{"compound": "La4Ru2In", "space_group": "P1", "method": "r2SCAN meta-GGA", "ΔE_hull [meV/atom]": 69, "atomisation energy per atom [eV/atom]": 4.75, "N(EF) [per eV per atom]": 0.71, "bare electronic specific heat coefficient γ [mJ/(mol K²)]": 11.76, "density [g/cm^3]": 7.08}
{"compound": "monoclinic Ca3YbSb3", "space_group": "Cc", "method": "r²SCAN+rVV10", "ΔE_hull [meV/atom]": 3, "atomisation energy per atom [eV/atom]": 3.69, "N(EF) [per eV per atom]": 0.76, "bare electronic specific heat coefficient γ [mJ/(mol K²)]": 12.46, "density [g/cm^3]": 5.33, "E_form (SOC) [eV/atom]": -1.236}
{"compound": "orthorhombic Sc12FeIn3", "space_group": "Cmmm", "method": "r2SCAN meta-GGA", "ΔE_hull [meV/atom]": 67, "atomisation energy per atom [eV/atom]": 4.00, "N(EF) [per eV per atom]": 0.67, "bare electronic specific heat coefficient γ [mJ/(mol K²)]": 25.4, "density [g/cm^3]": 4.32}
{"compound": "tetragonal Sr11Ca", "space_group": "P4/mmm", "method": "r2SCAN meta-GGA", "ΔE_hull [meV/atom]": 9, "atomisation energy per atom [eV/atom]": 1.81, "N(EF) [per eV per atom]": 0.66, "bare electronic specific heat coefficient γ [mJ/(mol K²)]": 18.7, "density [g/cm^3]": 2.49}
{"compound": "rhombohedral CaRhIr2Al4", "space_group": "R-3m", "method": "r2SCAN meta-GGA", "ΔE_hull [meV/atom]": 70, "atomisation energy per atom [eV/atom]": 5.40, "N(EF) [per eV per atom]": 0.13, "bare electronic specific heat coefficient γ [mJ/(mol K²)]": 2.40, "density [g/cm^3]": 7.89, "E_form (SOC) [eV/atom]": -0.868}
{"compound": "tetragonal Sc2Rh5SnGe2", "space_group": "P4/mbm", "method": "r2SCAN meta-GGA", "ΔE_hull [meV/atom]": 65, "atomisation energy per atom [eV/atom]": 5.45, "N(EF) [per eV per atom]": 0.43, "bare electronic specific heat coefficient γ [mJ/(mol K²)]": 10.2, "density [g/cm^3]": 8.95, "E_form (SOC) [eV/atom]": -0.816}
{"compound": "orthorhombic AcAm3N4", "space_group": "Cmmm", "method": "r2SCAN meta-GGA", "ΔE_hull [meV/atom]": 59, "atomisation energy per atom [eV/atom]": 4.93, "N(EF) [per eV per atom]": 0.52, "bare electronic specific heat coefficient γ [mJ/(mol K²)]": 9.92, "density [g/cm^3]": 12.48, "E_form (SOC) [eV/atom]": -1.316}
{"compound": "orthorhombic RuIr5", "space_group": "Cmmm", "method": "r2SCAN meta-GGA", "ΔE_hull [meV/atom]": 0.0, "atomisation energy per atom [eV/atom]": 7.02, "N(EF) [per eV per atom]": 0.76, "bare electronic specific heat coefficient γ [mJ/(mol K²)]": 10.68, "density [g/cm^3]": 20.89, "E_form (SOC) [eV/atom]": -0.046}
{"compound": "monoclinic BaCu3Si2", "space_group": "C2/m", "method": "r2SCAN meta-GGA", "ΔE_hull [meV/atom]": 66, "atomisation energy per atom [eV/atom]": 4.08, "N(EF) [per eV per atom]": 0.41, "bare electronic specific heat coefficient γ [mJ/(mol K²)]": 5.88, "density [g/cm^3]": 5.97}
{"compound": "Sr2MgPd4Bi3", "space_group": "P-4m2", "method": "r²SCAN+rVV10", "ΔE_hull [meV/atom]": 51, "atomisation energy per atom [eV/atom]": 3.77, "N(EF) [per eV per atom]": 0.44, "bare electronic specific heat coefficient γ [mJ/(mol K²)]": 10.3, "density [g/cm^3]": 8.62, "E_form (SOC) [eV/atom]": -0.621}
{"compound": "YbNiAl", "space_group": "P-62m", "method": "r2SCAN meta-GGA", "ΔE_hull [meV/atom]": 33, "atomisation energy per atom [eV/atom]": 3.90, "N(EF) [per eV per atom]": 1.10, "bare electronic specific heat coefficient γ [mJ/(mol K²)]": 7.80, "density [g/cm^3]": 8.18, "E_form (SOC) [eV/atom]": -0.515}
{"compound": "antiperovskite Nd3PbN", "space_group": "Pm-3m", "method": "r²SCAN+rVV10", "remark": "4f levels left out", "ΔE_hull [meV/atom]": 0.0, "N(EF) [per eV per atom]": 0.58, "bare electronic specific heat coefficient γ [mJ/(mol K²)]": 6.85, "density [g/cm^3]": 8.69, "E_form (SOC) [eV/atom]": -1.083}
{"compound": "tetragonal CaIrGa6", "space_group": "P4/mmm", "method": "r2SCAN meta-GGA", "ΔE_hull [meV/atom]": 17, "atomisation energy per atom [eV/atom]": 3.73, "N(EF) [per eV per atom]": 0.30, "bare electronic specific heat coefficient γ [mJ/(mol K²)]": 5.60, "density [g/cm^3]": 7.24, "E_form (SOC) [eV/atom]": -0.441}
{"compound": "monoclinic Sr5YS6", "space_group": "C2/m", "method": "r²SCAN+rVV10", "ΔE_hull [meV/atom]": 26, "atomisation energy per atom [eV/atom]": 5.14, "N(EF) [per eV per atom]": 0.20, "bare electronic specific heat coefficient γ [mJ/(mol K²)]": 5.6, "density [g/cm^3]": 3.86}
{"compound": "Ni3Te2", "space_group": "Ibam", "method": "r2SCAN meta-GGA", "ΔE_hull [meV/atom]": 67, "atomisation energy per atom [eV/atom]": 3.79, "N(EF) [per eV per atom]": 0.67, "bare electronic specific heat coefficient γ [mJ/(mol K²)]": 7.90, "density [g/cm^3]": 8.69, "E_form (SOC) [eV/atom]": -0.085}
{"compound": "hexagonal YbMgSn", "space_group": "P-62m", "method": "r2SCAN meta-GGA", "ΔE_hull [meV/atom]": 0.0, "atomisation energy per atom [eV/atom]": 2.97, "N(EF) [per eV per atom]": 0.16, "bare electronic specific heat coefficient γ [mJ/(mol K²)]": 1.14, "density [g/cm^3]": 6.77, "E_form (SOC) [eV/atom]": -0.628}
{"compound": "tetragonal Ca2PtCu3Al4", "space_group": "P-4m2", "method": "r2SCAN meta-GGA", "ΔE_hull [meV/atom]": 87, "atomisation energy per atom [eV/atom]": 4.06, "N(EF) [per eV per atom]": 0.44, "bare electronic specific heat coefficient γ [mJ/(mol K²)]": 10.4, "density [g/cm^3]": 5.30, "E_form (SOC) [eV/atom]": -0.468}
{"compound": "tetragonal TaI2Br5", "space_group": "I4mm", "method": "r²SCAN+rVV10", "ΔE_hull [meV/atom]": 117, "atomisation energy per atom [eV/atom]": 3.00, "N(EF) [per eV per atom]": 0.43, "bare electronic specific heat coefficient γ [mJ/(mol K²)]": 8.16, "density [g/cm^3]": 4.60, "E_form (SOC) [eV/atom]": -0.683}
{"compound": "tetragonal SrRh2InSn", "space_group": "P4/nmm", "method": "r2SCAN meta-GGA", "ΔE_hull [meV/atom]": 0.0, "atomisation energy per atom [eV/atom]": 4.31, "N(EF) [per eV per atom]": 0.45, "bare electronic specific heat coefficient γ [mJ/(mol K²)]": 5.35, "density [g/cm^3]": 7.90, "E_form (SOC) [eV/atom]": -0.642}
{"compound": "orthorhombic Rh3Zn2Ge", "space_group": "Cmmm", "method": "r2SCAN meta-GGA", "ΔE_hull [meV/atom]": 18, "atomisation energy per atom [eV/atom]": 4.41, "N(EF) [per eV per atom]": 0.23, "bare electronic specific heat coefficient γ [mJ/(mol K²)]": 3.30, "density [g/cm^3]": 10.59}
{"compound": "cubic Sc12MgCo6", "space_group": "Im-3", "method": "r2SCAN meta-GGA", "ΔE_hull [meV/atom]": 89, "atomisation energy per atom [eV/atom]": 4.24, "N(EF) [per eV per atom]": 0.92, "bare electronic specific heat coefficient γ [mJ/(mol K²)]": 41.2, "density [g/cm^3]": 4.13}
{"compound": "V3Fe4Al", "space_group": "Pmmm", "method": "r2SCAN meta-GGA", "ΔE_hull [meV/atom]": 93, "atomisation energy per atom [eV/atom]": 4.64, "N(EF) [per eV per atom]": 0.95, "bare electronic specific heat coefficient γ [mJ/(mol K²)]": 17.84, "density [g/cm^3]": 6.68}
{"compound": "tetragonal Ca2Sc2Ge2O", "space_group": "I4/mmm", "method": "r2SCAN meta-GGA", "ΔE_hull [meV/atom]": 0.0, "atomisation energy per atom [eV/atom]": 4.88, "N(EF) [per eV per atom]": 0.10, "bare electronic specific heat coefficient γ [mJ/(mol K²)]": 1.61, "density [g/cm^3]": 3.82}
{"compound": "monoclinic Zr2PtCu", "space_group": "P2_1/m", "method": "r2SCAN meta-GGA", "ΔE_hull [meV/atom]": 0.0, "atomisation energy per atom [eV/atom]": 5.93, "N(EF) [per eV per atom]": 0.69, "bare electronic specific heat coefficient γ [mJ/(mol K²)]": 6.56, "density [g/cm^3]": 9.96, "E_form (SOC) [eV/atom]": -0.691}
{"compound": "orthorhombic Y4InSi3", "space_group": "Pmm2", "method": "r2SCAN meta-GGA", "ΔE_hull [meV/atom]": 44, "atomisation energy per atom [eV/atom]": 4.90, "N(EF) [per eV per atom]": 0.53, "bare electronic specific heat coefficient γ [mJ/(mol K²)]": 9.92, "density [g/cm^3]": 4.93}
{"compound": "Ni3In", "space_group": "I4/mmm", "method": "r2SCAN meta-GGA", "ΔE_hull [meV/atom]": 87, "atomisation energy per atom [eV/atom]": 4.11, "N(EF) [per eV per atom]": 0.87, "bare electronic specific heat coefficient γ [mJ/(mol K²)]": 8.24, "density [g/cm^3]": 9.55, "experimental value": "Ni3In (P63/mmc): Sommerfeld coefficient = 51.6 mJ/(mol K²) (with the phonons' share taken from Ni₃Sn, at a low temperature, from the heat capacity, on a sintered polycrystal)"}
{"compound": "Mg2Co2Si", "space_group": "P4/mbm", "method": "r2SCAN meta-GGA", "ΔE_hull [meV/atom]": 101, "atomisation energy per atom [eV/atom]": 3.62, "N(EF) [per eV per atom]": 0.73, "bare electronic specific heat coefficient γ [mJ/(mol K²)]": 8.60, "density [g/cm^3]": 4.53}
{"compound": "ZrCoZnIn", "space_group": "F-43m", "method": "r2SCAN meta-GGA", "ΔE_hull [meV/atom]": 121, "atomisation energy per atom [eV/atom]": 3.78, "N(EF) [per eV per atom]": 0.26, "bare electronic specific heat coefficient γ [mJ/(mol K²)]": 2.40, "density [g/cm^3]": 8.31}
{"compound": "LaCuGeN", "space_group": "P4/nmm", "method": "r2SCAN meta-GGA", "ΔE_hull [meV/atom]": 0.0, "atomisation energy per atom [eV/atom]": 4.98, "N(EF) [per eV per atom]": 0.21, "bare electronic specific heat coefficient γ [mJ/(mol K²)]": 1.96, "density [g/cm^3]": 7.25}
{"compound": "tetragonal LaTiPd6", "space_group": "P4/mmm", "method": "r2SCAN meta-GGA", "ΔE_hull [meV/atom]": 25, "atomisation energy per atom [eV/atom]": 4.87, "N(EF) [per eV per atom]": 0.25, "bare electronic specific heat coefficient γ [mJ/(mol K²)]": 4.64, "density [g/cm^3]": 10.3}
{"compound": "monoclinic LiSrRu2O8", "space_group": "C2/m", "method": "r2SCAN meta-GGA", "ΔE_hull [meV/atom]": 96, "atomisation energy per atom [eV/atom]": 4.67, "N(EF) [per eV per atom]": 0.32, "bare electronic specific heat coefficient γ [mJ/(mol K²)]": 9.0, "density [g/cm^3]": 3.96}
{"compound": "Zr3TiGa2", "space_group": "Cmmm", "method": "r2SCAN meta-GGA", "ΔE_hull [meV/atom]": 84, "atomisation energy per atom [eV/atom]": 5.02, "N(EF) [per eV per atom]": 0.63, "bare electronic specific heat coefficient γ [mJ/(mol K²)]": 8.94, "density [g/cm^3]": 6.62}